Computed values

Q: What does r²SCAN give for Sc4CoRu3 (I4/mmm) (remark: metallic, and in good metals electrons carry most of the heat)?
A: The B/G is 2.23, the compressional wave velocity is 5.49 km s⁻¹, the transverse elastic wave velocity v$_{t}$ is 2.91 km s⁻¹, the average sound speed v$_{avg}$ is 3.25 km s⁻¹, the θ$_{D}$ is 383 K and the amorphous limit of the lattice thermal conductivity is 0.98 W m-1 K-1.

Q: What does r2SCAN+rVV10 give for C$_{17}$H$_{14}$CuN$_{3}$S (P$\bar{1}$)?
A: The B/G is 2.15, the compressional wave velocity is 3.78 km s⁻¹, the transverse elastic wave velocity v$_{t}$ is 2.03 km s⁻¹, the average sound speed v$_{avg}$ is 2.26 km s⁻¹, the θ$_{D}$ is 316 K and the amorphous limit of the lattice thermal conductivity is 0.96 W m-1 K-1.

Task: estimate the r2SCAN+U result for Ca$_{2}$FeRhO$_{6}$ (P$\bar{1}$).
Answer: B/G 2.68, compressional wave velocity 7.23 km s⁻¹, transverse elastic wave velocity v$_{t}$ 3.61 km s⁻¹, average sound speed v$_{avg}$ 4.05 km s⁻¹, θ$_{D}$ 537 K and amorphous limit of the lattice thermal conductivity 1.6 W m-1 K-1

Q: What does r²SCAN give for ScAl$_{7}$ (Fm$\bar{3}$m) (remark: metallic, and in good metals electrons carry most of the heat)?
A: The B/G is 2.09, the compressional wave velocity is 7.10 km s⁻¹, the transverse elastic wave velocity v$_{t}$ is 3.84 km s⁻¹, the average sound speed v$_{avg}$ is 4.28 km s⁻¹, the θ$_{D}$ is 499 K and the amorphous limit of the lattice thermal conductivity is 1.3 W m-1 K-1.

Q: What does r2SCAN+rVV10 give for Ba3GeAs4 (Pnma)?
A: The B/G is 1.62, the compressional wave velocity is 3.59 km s⁻¹, the transverse elastic wave velocity v$_{t}$ is 2.09 km s⁻¹, the average sound speed v$_{avg}$ is 2.32 km s⁻¹, the θ$_{D}$ is 222 K and the amorphous limit of the lattice thermal conductivity is 0.45 W m-1 K-1.

Task: estimate the r2SCAN+rVV10 result for LaYAs2 (R-3m) (remark: metallic, and in good metals electrons carry most of the heat).
Answer: B/G 1.54, compressional wave velocity 4.97 km s⁻¹, transverse elastic wave velocity v$_{t}$ 2.93 km s⁻¹, average sound speed v$_{avg}$ 3.24 km s⁻¹, θ$_{D}$ 322 K and amorphous limit of the lattice thermal conductivity 0.67 W m-1 K-1

Q: What does r²SCAN give for BaHo$_{2}$ZnO$_{5}$ (Pnma)?
A: The B/G is 2.01, the compressional wave velocity is 5.36 km s⁻¹, the transverse elastic wave velocity v$_{t}$ is 2.93 km s⁻¹, the average sound speed v$_{avg}$ is 3.27 km s⁻¹, the θ$_{D}$ is 408 K and the amorphous limit of the lattice thermal conductivity is 1.1 W m-1 K-1.

Task: estimate the r²SCAN result for Sm$_{7}$Rh$_{3}$ (P6$_{3}$mc) (remark: metallic, and in good metals electrons carry most of the heat).
Answer: B/G 2.69, compressional wave velocity 3.09 km s⁻¹, transverse elastic wave velocity v$_{t}$ 1.54 km s⁻¹, average sound speed v$_{avg}$ 1.73 km s⁻¹, θ$_{D}$ 171 K and amorphous limit of the lattice thermal conductivity 0.38 W m-1 K-1

Q: What does r2SCAN+rVV10 give for C13H14Cl2CoN2 (Imm2)?
A: The B/G is 1.79, the compressional wave velocity is 4.03 km s⁻¹, the transverse elastic wave velocity v$_{t}$ is 2.28 km s⁻¹, the average sound speed v$_{avg}$ is 2.53 km s⁻¹, the θ$_{D}$ is 353 K and the amorphous limit of the lattice thermal conductivity is 1.0 W m-1 K-1.

Experimentally, PbTe (Fm-3m) has a mean speed of sound of 1.814 km/s (polycrystal, 295 K, ultrasonic pulse-echo). Experimentally, PbTe (NaCl type, Fm-3m) has a longitudinal speed of sound of 2900 m/s. Experimentally, PbTe (rock salt, Fm-3m) has a Debye temperature of 176.7 K (0 K, from elastic constants, ultrasonic wave velocity). Experimentally, PbTe (rock-salt, Fm-3m) has a transverse speed of sound of 1610 m/s, or 1.61 km/s (ultrasonic).
Q: What does r2SCAN+rVV10 give for B2 PbTe (remark: metallic, and in good metals electrons carry most of the heat)?
A: The B/G is 3.62, the compressional wave velocity is 2.67 km s⁻¹, the transverse elastic wave velocity v$_{t}$ is 1.20 km s⁻¹, the average sound speed v$_{avg}$ is 1.35 km s⁻¹, the θ$_{D}$ is 128 K and the amorphous limit of the lattice thermal conductivity is 0.29 W m-1 K-1.

Q: What does r²SCAN give for Zr$_{2}$TiNi$_{2}$Pd$_{2}$As$_{4}$ (Pm) (remark: metallic, and in good metals electrons carry most of the heat)?
A: The B/G is 2.22, the compressional wave velocity is 5.36 km s⁻¹, the transverse elastic wave velocity v$_{t}$ is 2.84 km s⁻¹, the average sound speed v$_{avg}$ is 3.17 km s⁻¹, the θ$_{D}$ is 371 K and the amorphous limit of the lattice thermal conductivity is 0.95 W m-1 K-1.

Task: estimate the r²SCAN result for SrMg7Ag5 (Imm2) (remark: metallic, and in good metals electrons carry most of the heat).
Answer: B/G 2.51, compressional wave velocity 4.16 km s⁻¹, transverse elastic wave velocity v$_{t}$ 2.12 km s⁻¹, average sound speed v$_{avg}$ 2.38 km s⁻¹, θ$_{D}$ 256 K and amorphous limit of the lattice thermal conductivity 0.61 W m-1 K-1